Experimental results

| composition | volume of the conventional unit cell, measured |
|---|---|
| SiO2 (β-quartz, P6222, 9 atoms per cell) | 118.1 Å³, or 13.13 Å³ per atom |
| Ca3Mn2O7 (Cmcm, 48 atoms per cell, diffraction) | 538 Å³, or 11.21 Å³ per atom |
| LiVS2 (filled CdI2 type, P-3m1, 4 atoms per cell, 293 K) | 60.74 Å³, or 15.19 Å³ per atom |
| SiC (15R, R3m, hexagonal axes, 30 atoms per cell, 300 K) | 308.1 Å³, or 10.27 Å³ per atom |
| SnH14C4Br4N2 (P21/c, 50 atoms per cell, 298 K, diffraction) | 656.5 Å³, or 13.13 Å³ per atom |
| TbMgPb (I4/mmm, Z = 4, 295 K, powder X-ray diffraction) | 312.8 Å³, or 26.06 Å³ per atom |
| Sm15Ga44Ni52 (P-6m2, 111 atoms per cell, diffraction) | 1670 Å³, or 15.04 Å³ per atom |
| B2PdO4 (I-42d, 84 atoms per cell, diffraction) | 776.3 Å³, or 9.24 Å³ per atom |
| TiRh3 (AuCu3 type, Pm-3m, Z = 1) | 56.84 Å³, or 14.21 Å³ per atom |
| Mn2Tb (C15 Cu2Mg type, Fd-3m, 24 atoms per cell) | 442.5 Å³, or 18.44 Å³ per atom |
| ZnCuTeCl2O3 (Pccn, Z = 8, diffraction) | 1180 Å³, or 18.43 Å³ per atom |
| Co3P2H2O9 (P21/c, Z = 4, 150 K, diffraction) | 704.1 Å³, or 11.00 Å³ per atom |
| NaLaSe2 (R-3m, hexagonal axes, 12 atoms per cell, powder X-ray diffraction) | 340.9 Å³, or 28.41 Å³ per atom |
| YbSiIr (Pnma, 12 atoms per cell, diffraction) | 205.3 Å³, or 17.10 Å³ per atom |
| Ba2Ge (Pnma, 12 atoms per cell, diffraction) | 461.1 Å³, or 38.42 Å³ per atom |
| CuH6C2NO2F2 (C2/c, 112 atoms per cell, 298 K, diffraction) | 1081 Å³, or 9.65 Å³ per atom |
| HoMn2 (Fd-3m, 24 atoms per cell, diffraction) | 421.9 Å³, or 17.58 Å³ per atom |
| KAuI3 (P21/c, 20 atoms per cell, diffraction) | 780.3 Å³, or 39.01 Å³ per atom |
| Sr2MnMoO6 ((NH4)3FeF6 type, Fm-3m, 40 atoms per cell) | 508.2 Å³, or 12.70 Å³ per atom |
| Sc2O3 (bixbyite, Ia-3, 80 atoms per cell) | 955.7 Å³, or 11.95 Å³ per atom |
| H6C3NO (Pnma, 88 atoms per cell, 130 K, diffraction) | 784.8 Å³, or 8.92 Å³ per atom |
| (NH4)2MnF6 (hexagonal, K2MnF6 type, P63mc, 34 atoms per cell, X-ray powder diffraction) | 288.9 Å³, or 8.50 Å³ per atom |
| Nd2SnS5 (Pbam, 16 atoms per cell, single crystal, 293 K, single-crystal X-ray diffraction) | 342.4 Å³, or 21.40 Å³ per atom |
| SmSI (R-3m, hexagonal axes, Z = 6, diffraction) | 583.5 Å³, or 32.42 Å³ per atom |